[r2SCAN+U and HSE06] SrNi3(CO3)4 [R32] (remark: signs depend on the cell's orientation): d11 = 7.7 pC/N, d14 = -14.2 pC/N
[hybrid DFT (HSE06)] rutile VO₂ [P4₂/mnm]: Heyd–Scuseria–Ernzerhof (HSE06) bulk modulus B = 278 GPa, modulus of rigidity from HSE06 = 141 GPa, modulus of elasticity (HSE06) = 362 GPa; vs experiment: VO2 (monoclinic M1, P21/c): bulk modulus = 194 GPa (single crystal, 300 K, single-crystal XRD equation of state)
[DFT (r2SCAN)] Cu₃LaS₃ [R3̄]: elastic stiffness constant C11 = 132 GPa, elastic stiffness constant C12 = 50.9 GPa, elastic stiffness constant C13 = 48.7 GPa, elastic stiffness constant C33 = 150 GPa, elastic stiffness constant C44 = 24.2 GPa, elastic stiffness constant C14 = 0.8 GPa
[r2SCAN + spin-orbit coupling] double perovskite UCaSr₂O₆: hole-band spin splitting = 0.00 meV, coefficient α of the SOC-induced valence-band spin splitting = 0.00 eV Å, conduction-electron spin splitting = 0.00 meV, spin-splitting strength α in the conduction band = 0.00 eV Å
[DFT (r2SCAN)] Ta₅P₃ [Pnma]: atomic volume = 15.5 Å³ per atom; vs experiment: volume = 15.42 Å³/atom (diffraction)
[DFT (r2SCAN)] Ba6Ag5Zn [Cmmm]: absorption cross section per particle volume (C_abs/V) for a small sphere immersed in water, 400 to 700 nm = 23 μm²/μm³, absorption cross section per particle volume (C_abs/V) for a small sphere immersed in water, 700 to 1350 nm = 17 μm²/μm³
[DFT (r2SCAN)] IrCaGe₂ [Cmcm]: N(EF) = 0.42 per eV per atom
[rev-vdW-DF2] xenotime YPO₄ [I4₁/amd]: ΔEf = -3.18 eV atom⁻¹
[r2SCAN+rVV10] Sn₂AgTlCl₆ [P1]: closest Sn–Cl contact distance = 2.52 Å, closest Ag–Cl contact distance = 2.67 Å, closest Tl–Cl contact distance = 3.19 Å
[DFT (r2SCAN)] In₃Rh₂Ru [P4/mmm]: atomic volume = 16.4 Å³ per atom
[r2SCAN+rVV10] In₃IBr₂ [I4/mmm]: average Bader volume per In atom = 31.8 Å3, average Bader volume per I atom = 46.8 Å3, average Bader volume per Br atom = 40.1 Å3
[r2SCAN+rVV10 shifted to the HSE06 gap] (C₆H₈N₄)I₂ [C2/m]: static refractive index n(0) = 1.88, ion-clamped dielectric constant = 3.54, RI at 589 nm = 1.94, zero-frequency electronic birefringence Δn(0) = 0.276, birefringence Δn at 589 nm = 0.310, Vd = 22
[r2SCAN + spin-orbit coupling] CdHgMg₂S₄ [I4̄2m], holes: (S²σ/τ)_max at T = 300 K subject to abs(S) ≥ 100 μV/K = 15 ×10¹⁰ W/(m K² s)
[hybrid DFT (HSE06)] Cs₂Co(SO₄)₂·6H₂O [P2₁/c]: maximum absolute local magnetic moment on Co (atomic-sphere integration) = 2.66 Bohr magnetons
[hybrid DFT (HSE06)] Al₂SrH₈ [C2/m]: calculated band gap = 4.63 eV
[DFT (r2SCAN)] Ga₂Ca₃P₄ [C2/c]: net spin moment = 0.00 Bohr magnetons per atom
[r2SCAN+rVV10] GeAs4STe6 [P-3m1]: ΔEf = -0.02 eV atom⁻¹
[DFT (r2SCAN)] NdSr₃O₄(100) surface [Pm3̄m]: surface energy = 0.58 J/m²
[r2SCAN+rVV10] ScTlTe₂ [R3̄m], at 300 K: size of cubic forces relative to harmonic forces in per cent for classical thermal motion = 23, percentage of the inverse lifetime of heat-carrying phonons due to four-phonon collisions = 16, tunnelling contribution as a percentage of thermal conductivity = 6
[DFT (r2SCAN)] ZnNa₂B₂O₅ [C2/c]: atomic volume = 12.1 Å³ per atom
[r2SCAN + spin-orbit coupling] BaAlBO₃F₂ [P6₃/m], negative charge carriers (e⁻): Seebeck coefficient at 600 K and a carrier concentration of 1e+18 cm⁻³ = -486 μV/K, Seebeck coefficient at 600 K and a carrier concentration of 1e+19 cm⁻³ = -291 μV/K, Seebeck coefficient at 600 K and a carrier concentration of 1e+20 cm⁻³ = -128 μV/K, Seebeck coefficient at 600 K and a carrier concentration of 1e+21 cm⁻³ = -87 μV/K
[DFT (r2SCAN)] GaMgCa₂N [P4/mmm]: resistivity–mean free path product along the worst axis = 46.3 ×10⁻¹⁶ Ω m²
[r2SCAN+rVV10] Ca₃P₂ [C2/m]: Ca RMS displacement per axis at 0 K = 0.054 Å, P RMS displacement per axis at 0 K = 0.055 Å
[hybrid DFT (HSE06)] AlMnGd₃S₇(123̄0) surface [P6₃], 2 S termination above S, from the bulk band edges: surface ionization potential (IP) = 6.61 eV
[DFT (r2SCAN)] CoLi₂NaH₆ [P3̄m1]: n(Co 3d) per atom summed over filled states = 8.0, barycentre of the filled part of the Co 3d band referenced to the valence band edge Ev = -0.65 eV, n(H 1s) per atom summed over filled states = 1.4, barycentre of the filled part of the H 1s band referenced to the valence band edge Ev = -2.73 eV
[hybrid DFT (HSE06)] NiCoHfSc [F4̄3m], +3.38% shear strain between [001] and [110]: calculated band gap = 0.00 eV
[r2SCAN+rVV10] cadmium tin phosphide (110)/copper indium diselenide (110) junction (remark: not checked against measurements): VBM of the film relative to the substrate = -0.39 eV, CBM of the film relative to the substrate = 0.43 eV
[DFT (r2SCAN)] BeCu₂SiSe₄ [I4̄2m]: electron effective mass in the ab plane = 0.31 m_e, me* along c = 0.63 m_e
[DFT (r2SCAN)] AlGa₁₂Y₂ [P4/nbm]: 4d-projected local density of states at the Fermi level per eV per yttrium atom = 0.25, 4s-projected local density of states at the Fermi level per eV per gallium atom = 0.044, 4p-projected local density of states at the Fermi level per eV per gallium atom = 0.11, 3p-projected local density of states at the Fermi level per eV per aluminum atom = 0.080
[r2SCAN+rVV10] Ti₈Se₃ (201̄) grown on copper (100), fit 2: work of separation per unit area = 3.53 J/m², d_min (film–substrate) = 2.47 Å, work function of the film minus that of the substrate = -0.898 eV
[HSE06 + spin-orbit coupling] Li₂SeO₄·H₂O [P2₁], negative charge carriers (e⁻): Seebeck coefficient at 300 K and a carrier concentration of 1e+18 cm⁻³ = -440 μV/K, Seebeck coefficient at 300 K and a carrier concentration of 1e+19 cm⁻³ = -247 μV/K, Seebeck coefficient at 300 K and a carrier concentration of 1e+20 cm⁻³ = -88 μV/K, Seebeck coefficient at 300 K and a carrier concentration of 1e+21 cm⁻³ = -19 μV/K
[DFT (r2SCAN)] ZrCu2Zn20 [Fd-3m]: average Bader volume per Zr atom = 15.2 Å3, average Bader volume per Cu atom = 12.6 Å3, average Bader volume per Zn atom = 14.4 Å3